Calculated properties

According to r2SCAN meta-GGA, tetragonal I2S (space group P42nm) has an εs of 64.
According to r2SCAN meta-GGA, rhombohedral zirconium nitride (Zr4N3) (space group R-3m) has a crystallographic density Dx of 6.96 g/cc, a cohesive energy Ec of 7.00 eV/atom and a total DOS at the Fermi energy of 0.60 per eV per atom.
At the DFT (PBEsol) level, VMnB2 (space group Amm2) shows a bulk modulus of 278 GPa.
At the DFT (PBE) level, CaNi5 (space group P6/mmm) shows a crystallographic density Dx of 6.67 g/cc, a ΔE vs. competing phases of 1 meV atom⁻¹, a cohesive energy Ec of 4.39 eV/atom and a total DOS at the Fermi energy of 1.10 per eV per atom. In experiments on it, the density is 6.5 g/cm³.
According to B3LYP, SnGeO2 (space group P4/nmm) has a calculated largest energy gap near the Fermi level of 2.370 eV and a calculated HOMO-LUMO gap of 2.370 eV.
According to DFT (PBEsol), antifluorite Rb2Se (space group Fm-3m) (-1.5% biaxial strain in the (001) plane) (remark: doubtful) has a hole effective mass mh* harmonically averaged over directions of 2.218 m_e.
According to HSE06 hybrid DFT, monoclinic rubidium potassium oxide (Rb2K4O3) (space group C2/m) has a calculated minimum vertical gap between the valence and conduction bands of 3.09 eV.
At the r²SCAN+rVV10 level, tetragonal sodium iron selenide (NaFeSe2) (space group I-42d) shows a highest magnetic moment on any atom of 3.47 μB, a magnetisation μ0M of 0.00 T and a lowest energy among non-FM spin configurations, referenced to FM of -456 meV per magnetic atom.
At the r²SCAN+rVV10 level, rhombohedral barium platinum hydride (BaPtH6) (space group R-3m) shows a net spin moment of 0.0 μB per atom.
According to DFT (PBE), NaSr (space group Cmcm) has a formation enthalpy of 0.0 eV/atom.
At the r2SCAN meta-GGA level, tetragonal ordered Mg0.8Zn0.2O (space group I4/mmm) shows a net spin moment of 0.0 μB per atom.
According to r2SCAN meta-GGA, orthorhombic thorium iridium carbide (ThIrC2) (space group Amm2) has a cell volume per atom of 15 A^3/atom.
At the r2SCAN meta-GGA level, tetragonal thorium gold nitride (ThAu3N) (space group P4/nmm) shows a crystallographic density Dx of 14.19 g/cc, a ΔE vs. competing phases of 17 meV atom⁻¹, a cohesive energy Ec of 5.04 eV/atom and a total DOS at the Fermi energy of 0.21 per eV per atom.
According to HSE06+D3, MgB2O3F(OH) (space group P21/c) has a cell volume per atom of 8 A^3/atom.
At the DFT-LDA level, beta-Sn (space group I41/amd) (at 2 GPa) shows an in-plane ρλ product of 7.708 10⁻¹⁶ Ω m² and a c-axis resistivity–mean free path product of 8.994 10⁻¹⁶ Ω m².
According to G0W0@r²SCAN (with r²SCAN's spin-orbit coupling added), tetragonal Bi2ILaO4 (space group P4/mmm) has a calculated minimum direct band gap (G0W0+SOC) of 2.38 eV and a calculated Eg,dir − Eg (G0W0+SOC) of 0.34 eV.
At the a test of r²SCAN's magnetic order (no splitting calculated) level, monoclinic NiO4Te (space group P21/c) shows a HSE06 mean altermagnetic band splitting of 0.000 eV.
At the r2SCAN meta-GGA level, hexagonal sodium tin antimonide (Na6SnSb) (space group P-6m2) shows a formation enthalpy of -0.4 eV/atom.
According to r2SCAN meta-GGA, tetragonal Au-Be compound Au2Be (space group I4/mmm) has a crystallographic density Dx of 15.55 g/cc, a cohesive energy Ec of 3.67 eV/atom and a total DOS at the Fermi energy of 0.23 per eV per atom.
According to DD-r²SCANH, tetragonal KLi2PS4 (space group I-42m) has a smallest vertical gap relative to the band gap Eg, both from DD-r2SCANH of 0.00 eV.
According to r²SCAN+U, hematite (Fe2O3) has an electron DOS mass of 26.05 m_e, a minimum energy separation to the next conduction band for states near the CBM of 0.01 eV, a lightest principal electron mass of 5.60 m_e, a maximum directional electron effective mass of 33.14 m_e, an energy separation to the next conduction band at the CBM of 0.21 eV and a valence-band DOS effective mass of 5.85 m_e.
At the r2SCAN meta-GGA level, tetragonal thorium iridium platinum silicide (ThIrPtSi2) (space group P4/nmm) shows a bulk modulus of 196 GPa.
According to r2SCAN meta-GGA, a neutral Si vacancy in K2O9Si4 wadeite (Si-rich) has an E_f of 12.5 eV.
At the r²SCAN+rVV10 level, tetragonal Br4IInPb2 (space group I4/mcm) shows a crystallographic density Dx of 6.29 g/cc, a ΔE vs. competing phases of 46 meV atom⁻¹ and a cohesive energy Ec of 2.91 eV/atom.
According to DFT-LDA, tetragonal cobalt zirconium silicide (Co2ZrSi2) (space group I4/mmm) has a cell volume per atom of 13 A^3/atom.
According to self-consistent phonons (a learned potential corrected by r²SCAN, on DFT's structure as the potential relaxed it when warm), rhombohedral Ca3OSi (space group R-3m) (temperature: 300) has a minimum static SCPH frequency in the supercell at 300 K with a machine-learned potential corrected to r2SCAN of -11 1/cm, a lowest static phonon frequency among unit-cell-doubling modes at 300 K from SCPH using an r²SCAN-corrected interatomic potential of -11 1/cm, a static SCPH frequency of the lowest zone-center optical mode at 300 K using an r2SCAN-corrected MLIP of 43 1/cm, a static frequency of the lowest zone-center optical phonon, if polar, at 300 K (SCPH, r2SCAN-corrected potential) of 43 1/cm, a degree of anharmonicity at 300 K (SCPH, machine-learned potential corrected to r2SCAN) of 0.24 and an equilibrium volume at 300 K (SCPH, r2SCAN-corrected MLIP) of 21.30 A^3/atom. Experimentally, Ca3OSi (Pnma) has a volume of 20.98 Å³/atom (diffraction).
At the DFT (PBEsol) level, trigonal ordered Mg0.5Cd0.5Te (space group P3m1) shows a crystallographic density Dx of 4.809 g/cc, a mean nearest-neighbour distance of 2.798 Å, a lattice parameter a of 4.575 Å, a lattice parameter c of 14.93 Å and an avg. NN distance at the Te site (4 neighbors) of 2.801 Å.
At the HSE06 hybrid DFT level, K2TeI4 (space group P4/mmm) shows a calculated minimum vertical gap between the valence and conduction bands of 1.54 eV.
At the optB86b-vdW level, a (100) film of TaGa3 (about 10 Å thick, with Cd for the outermost Ga) shows an E_vac − EF of 4.5 eV.
According to r²SCAN+rVV10, triclinic cesium indium tin telluride (CsInSn2Te6) (space group P1) has a crystallographic density Dx of 5.28 g/cc, a ΔE vs. competing phases of 8 meV atom⁻¹ and a cohesive energy Ec of 3.02 eV/atom.
At the HSE06, changed by as much as spin-orbit coupling changes PBE's level, Ba2LuSbO6 (space group Fm-3m) (gap: HSE06, wavelength: 266, thickness: 500) shows a calculated Eg (with SOC) of 5.41 eV.
At the DFT-LDA level, tetragonal Nb-Ru-Pt-Ir compound NbRuPtIr (space group P4mm) shows a cell volume per atom of 15 A^3/atom.